Simulation summary

| Formula | Symmetry | Case | Method | Remark | Result | measured |
|---|---|---|---|---|---|---|
| ZrNbRu | I4mm | - | HSE06 | - | lowest zone-centre optic mode frequency (negative when imaginary) 159.5 1/cm | - |
| a-In<sub>0.74</sub>Sn<sub>0.26</sub>O<sub>1.63</sub> | - | - | r2SCAN+rVV10 | a learned potential made the glass | Cahill-Pohl minimum thermal conductivity at room temperature 0.88 W/(m·K); Cahill–Pohl κ<sub>min</sub>(T → ∞) 0.98 W/(m·K); longitudinal wave velocity 4.91 km/s; shear-wave velocity V<sub>S</sub> 2.44 km/s | - |
| C14H12Br4 | P-1 | at 1 GPa | r2SCAN+D3(BJ) | - | mean atomic volume 11.4 Å3/atom | C14H12Br4 (P-1) at ambient pressure: volume = 12.28 Å³/atom (100 K, diffraction) |
| CoAlCrBSe<sub>6</sub> | P-1, #2 | - | r2SCAN+rVV10 | - | mean atomic volume 20.0 Å3/atom | - |
| FeIr<sub>7</sub> | Fm-3m, #225 | wavelength: 633, thickness: 10 | r²SCAN | - | smallest principal value of ħω_p 6.39 eV; principal plasma energy ratio ħω_p,mid/ħω_p,max 1; reflectance R at λ = 633 nm 76 %; Q<sub>LSP</sub> (−ε′/ε″) at 633 nm 0.66; lightness L* 89; redness (a*) 0.00 | - |
| HfCdMg2 | P4/mmm | on the lattice of TiCdMg2 | LDA | - | DOS within ~0.2 eV of E<sub>F</sub> 0.655 states/eV per atom; ⟨v<sub>F</sub>⟩ 4.424 10⁵ m/s | - |
| C<sub>6</sub>H<sub>6</sub>MnO<sub>6</sub>S | Pnma, #62 | - | r2SCAN+rVV10 | - | Néel transition temperature 23 K; mean-field critical temperature 34 K; Θ<sub>CW</sub> -34 K; magnon bandwidth 3.5 meV; spin-wave velocity along the fastest direction 1.8 km/s | - |
| K2TiSnO6 | P4mm | In substituting for Sn, 1 in 4 | r²SCAN | - | lattice parameter along the a axis 3.742 Å; cell length c 11.38 Å; average distance from the impurity site to the 5 nearest atoms 2.092 Å; atomic volume change ΔΩ/Ω<sub>0</sub> 1.008 % | - |
| Ti<sub>3</sub>MoZn<sub>2</sub> | Cmmm, #65 | - | r²SCAN | - | mean atomic volume 15.5 Å3/atom | - |
| Rh<sub>2</sub>Bi<sub>3</sub> | P6<sub>3</sub>/mmc, #194 | - | r²SCAN | - | absorption cross section per particle volume (C<sub>abs</sub>/V) for a small sphere immersed in water, 400 to 700 nm 17 μm²/μm³; absorption cross section per particle volume (C<sub>abs</sub>/V) for a small sphere immersed in water, 700 to 1350 nm 3.8 μm²/μm³ | - |
| MgAlF<sub>5</sub>·2H<sub>2</sub>O | Imma, #74 | - | r²SCAN | - | static dielectric constant ε<sub>0</sub> 5.1 | - |
| Sr<sub>3</sub>InCrO<sub>6</sub> | R-3c, #167 | Cr–In exchange defect, charge: 0 | r2SCAN+U | - | E<sub>f</sub> (close antisite pair) 1.51 eV | - |
| Sc<sub>2</sub>HfNiIr<sub>2</sub>Al<sub>3</sub> | Amm2, #38 | - | r²SCAN | - | worst-axis ρ<sub>0λ</sub> 31.8 ×10⁻¹⁶ Ω m² | - |
| zinc-blende boron nitride | - | C-Si pair (C<sub>N</sub>–Si<sub>B</sub>) | HSE06 | - | (0/+1) defect level above the top of the valence band 0.03 eV; (0/+1) defect level below the bottom of the conduction band 5.77 eV | - |
| pyrochlore-type PbTcO<sub>3</sub> | - | - | HSE06 | - | calculated energy band gap 0.00 eV | - |
| La4ScZn5 | P4/mmm | - | r²SCAN | - | mean sphere-integrated spin moment per Sc atom 0.10 μ_B | - |
| Ca<sub>6</sub>Mg<sub>23</sub> | Fm-3m, #225 | - | r²SCAN | - | mean atomic volume 26.6 Å3/atom | - |
| Tl<sub>5</sub>Nb<sub>2</sub>S<sub>4</sub>Cl<sub>9</sub> | Immm, #71 | - | r2SCAN+rVV10 | - | E_above_hull 0.0 meV/atom; E<sub>coh</sub> 3.73 eV/atom; calculated density 5.37 g/cc; spin-orbit-corrected formation energy per atom -1.211 eV/atom | - |
| inverse perovskite Ca<sub>3</sub>SnO | - | Er-on-Ca substitution, growth conditions most conducive to defect formation | r2SCAN with HSE06 band edges | - | formation energy in the +1 charge state with the Fermi level at the valence band maximum -0.08 eV; formation energy in the 0 charge state with the Fermi level at the valence band maximum 0.28 eV | - |
| KPbSb | P63mc | - | HSE06 | - | calculated smallest direct band-gap energy E<sub>g</sub>,dir 0.83 eV; calculated energy gap including spin-orbit interaction 0.26 eV; calculated smallest same-k valence-to-conduction gap with SOC 0.29 eV | - |
| (11-20) 6H-zinc selenide surface | - | ZnSe-terminated, with ZnSe beneath, from the bulk band edges | r²SCAN | - | VBM depth below vacuum 5.94 eV | ZnSe (F-43m): surface ionisation energy = 6.7 eV (approximate) |
| InGa5P5As | P3m1 | - | r²SCAN | - | lowest zone-centre optic mode frequency (negative when imaginary) 44.22 1/cm; isotropic average of the lattice thermal conductivity tensor at room temperature 32.81 W/(m·K); lattice thermal conductivity perpendicular to the c axis at room temperature 38.33 W/(m·K); orientation-averaged phonon thermal conductivity at room temperature for isotopically pure material 33.98 W/(m·K) | - |
| CaZn2As2 | P-3m1 | Li on Ca's site, in the growth that favours it most | r2SCAN with HSE06 band edges | - | formation energy in the 0 charge state with the Fermi level at the valence band maximum 0.28 eV; formation energy in the -1 charge state with the Fermi level at the valence band maximum 0.29 eV | - |
| Fe<sub>4</sub>Ga | I4/m, #87 | pH: 7 | a Pourbaix diagram (r2SCAN, with tabulated energies of ions and oxides) | - | Pourbaix decomposition energy at pH 7 and 0 V 0.64 eV/atom; atomic fraction lost to dissolution or gas evolution at pH 7 and 0 V (excluding O and H) 80 %; PBR based on oxygen-containing solid products (pH 7, 0 V) 0.4 | - |